{"compound": "alpha-titanium", "space_group": "P6_3/mmc", "system": "-1.2% biaxial strain parallel to (0001)", "method": "PBEsol", "lowest optical phonon frequency at Γ (imaginary shown as negative) [cm⁻¹]": 123.6, "phonon-induced electrical resistivity parallel to the basal plane at 300 K [μΩ-cm]": 46.58, "phonon-limited resistivity along the c axis at 300 K [μΩ-cm]": 42.13, "electron-phonon coupling strength λ": 0.544, "electron MFP at 300 K [nm]": 2.886, "expt.": "unstrained Ti (P63/mmc): resistivity 48 μΩ cm (single crystal, along c, 273 K), electron–phonon coupling constant 0.38 (empirical, from tunnelling, Tc and specific heat); unstrained Ti (hexagonal, P63/mmc): resistivity 45.4 μΩ cm (single crystal, in the basal plane, 298 K)"}
{"compound": "Li5Ni2NbO8", "space_group": "P2", "system": "double counting: following, kelvin: 600", "method": "PBEsol+DMFT at 600 K, paramagnetic", "band gap of the paramagnetic state from DMFT [eV]": 1.2, "max. long-lived local moment mz (DMFT, PM phase) [Bohr magnetons]": 1.8, "largest instantaneous local magnetic moment along one axis from DMFT [Bohr magnetons]": 1.88}
{"compound": "Na4PdSe2S", "space_group": "Immm", "method": "HSE06", "computed minimum direct energy gap [eV]": 2.11}
{"compound": "TiSn2S6", "space_group": "C2/m", "system": "sheet, 1 layer", "method": "PBE+D3(BJ)", "energy of cleavage [J/m²]": 0.36}
{"compound": "C15 ZrZn2", "space_group": "Fd-3m", "method": "r2SCAN", "remark": "doubtful: the k-mesh, or the interpolation on it, may be too coarse", "electron-phonon coupling strength λ": 0.959}
{"compound": "LiMg2Sn", "space_group": "Fm-3m", "method": "r2SCAN", "atomic volume [Å³ per atom]": 21.4}
{"compound": "6H-ZnSe", "space_group": "P63mc", "method": "HSE06+D3(BJ)", "computed Eg^dir [eV]": 2.545, "expt.": "ZnSe (F-43m): band gap 2.7 eV (bulk)"}
{"compound": "Al2BAs3", "space_group": "I-4m2", "system": "-1% biaxial strain parallel to (110)", "method": "PBEsol+D3(BJ)", "atomic volume [Å³ per atom]": 19.2}
{"compound": "TiPO3F3", "space_group": "P-1", "method": "r²SCAN+rVV10", "computed energy gap [eV]": 3.36}
{"compound": "LaRhGe3", "space_group": "I4mm", "method": "PBEsol", "atomic volume [Å³ per atom]": 19.4}
{"compound": "Sr2(NO3)(OH)3", "space_group": "P-62m", "method": "r2SCAN", "computed minimum direct energy gap [eV]": 3.85}
{"compound": "Li2TiTeO6", "space_group": "Pnn2", "method": "r2SCAN", "ρ [g cm⁻³]": 4.53, "energy relative to competing phases [meV per atom]": -15, "cohesive energy Ec [eV/atom]": 4.90}
{"compound": "NiAs-type scandium monotelluride", "method": "PBEsol", "elastic tensor component C13 [GPa]": 65.17, "elastic tensor component C33 [GPa]": 111.8, "elastic tensor component C44 [GPa]": 68.44, "νH": 0.276, "polycrystalline longitudinal sound velocity [km s⁻¹]": 4.536, "S-wave velocity of the polycrystalline material [km s⁻¹]": 2.522}
{"compound": "Li3Ni3FeO8", "space_group": "C2/m", "method": "r²SCAN+U", "net spin moment [μB per atom]": 0.20}
{"compound": "InGaSb2", "space_group": "P4/mmm", "method": "PBE", "atomic volume [Å³ per atom]": 27.2}
{"compound": "NaAsTe2", "space_group": "R-3m", "method": "HSE06", "computed minimum direct energy gap [eV]": 1.54}